DFT results

Calculations on Sc3W15In2 (space group P4/mmm) with GGA-PBE yield a mean atomic volume of 17.5 Å^3/atom.
Calculations on FeB4 (space group P42/nmc) with GGA-PBE yield a mean atomic volume of 6.8 Å^3/atom. Measurements on FeB4 (Pnnm) find a volume of 7.28 Å³/atom (diffraction).
With r2SCAN+rVV10, we obtain for LuBiO2Cl2 (space group P4mm) a mean atomic volume of 17.0 Å^3/atom.
Calculations on LiBaInSb2 (space group I-4m2) with HSEsol yield a mean atomic volume of 29.0 Å^3/atom.
With PET-OMAD-S (machine-learned potential), we obtain for rock-salt ScBi a mean atomic volume of 26.1 Å^3/atom.
Calculations on KLaNbMoO6 (space group C2/m) with HSE06 hybrid DFT yield a mean atomic volume of 13.0 Å^3/atom.
With PBE+D3(BJ), we obtain for NaLiCl2 (space group P4/mmm) a mean atomic volume of 19.1 Å^3/atom.
With HSE06 hybrid DFT, we obtain for orthorhombic CaCl2 (space group Pnnm) a mean atomic volume of 28.8 Å^3/atom. When it is measured, the volume is 28.09 Å³/atom (diffraction).